Crystal  Space group  Case  Functional  Remark  Result  experiment
Hf₂Nb₃Si₄  P2₁/c, No. 14  -  DFT (r2SCAN)  -  bulk modulus B0 184 GPa  -
BaCoGa₂Mg  P4/mmm, No. 123  -  DFT (r2SCAN)  -  E_f -0.25 eV per atom  -
B20 FeGe  -  -  HSEsol  -  local spin moment on Fe 2.77 μ_B  ordered moment 1 μB (cubic B20, for Fe, quoted from earlier work)
Cu2CdSiSe3S  Cm  P on Si's site  r²SCAN with HSE06 band edges  -  (0/+) level relative to the valence band maximum 1.24 eV; (0/+) level's depth below the conduction band minimum 0.43 eV; (-/0) level relative to the valence band maximum 1.50 eV; (-/0) level's depth below the conduction band minimum 0.17 eV  -
tetragonal Ruddlesden-Popper Hf₂O₇Sr₃  I4/mmm, No. 139  (110) face, terminated by half a plane of O over Sr₃Hf₂O₃  DFT (r2SCAN)  -  E_surf 1.12 J m⁻²  -
C₁₄H₁₉NO  Pc, No. 7  -  r²SCAN+rVV10  -  E_f -0.12 eV per atom  -
CoFeSn₄  I422, No. 97  -  WC  -  net magnetization 0.16 μB/atom  -
D022 Ni₃Ta  I4/mmm, No. 139  (001) face, treated as non-magnetic  DFT (r2SCAN)  -  E_surf 2.79 J m⁻²  -
CsK2OsO4  I-4m2  -  MACE-MPA-0 (machine-learned potential)  -  bulk modulus B0 31 GPa  -
CdPbBiSb  I212121  -  PET-OMat-S (machine-learned potential)  -  V/N 39.7 A^3/atom  -
Mg₂O₄Ti  Pbam, No. 55  -  DFT (r2SCAN)  -  minimum Ti–O interatomic distance 1.96 Å; minimum Mg–O interatomic distance 2.02 Å  -
Cl₈CuNa₂Pu  P-1, No. 2  -  r²SCAN+rVV10 shifted to the HSE06 gap  -  long-wavelength index of refraction 1.83; ε_inf 3.35; real refractive index (589 nm) 1.92; long-wavelength refractive-index anisotropy 0.164; birefringence (λ = 589 nm) 0.249; direct optical absorption onset E_onset at 1 μm⁻¹ 2.46 eV  -
CdO₄Rb₂Zn₂  C2/m, No. 12  -  hybrid DFT (HSE06)  -  calculated VBM–CBM gap 2.59 eV  -
Sc2Se2Te  Immm  -  DFT-LDA  doubtful: the gap is so narrow that the bands may be inverted  reciprocal of the direction-averaged inverse hole effective mass 0.195 m_e  -
Al₄Ir₅Mo₂Ru  I4/mmm, No. 139  +1.6% [100] uniaxial strain, lateral dimensions fixed  DFT (r2SCAN)  without LO-TO splitting  ω_max(Γ) 393 cm-1  -
GeS₂  P4₂/nmc, No. 137  -  PET-OMat-S+D3(BJ) (machine-learned potential)  -  E_f -0.41 eV per atom  GeS2 (phase not stated): formation enthalpy -125.4 kJ/mol (298 K)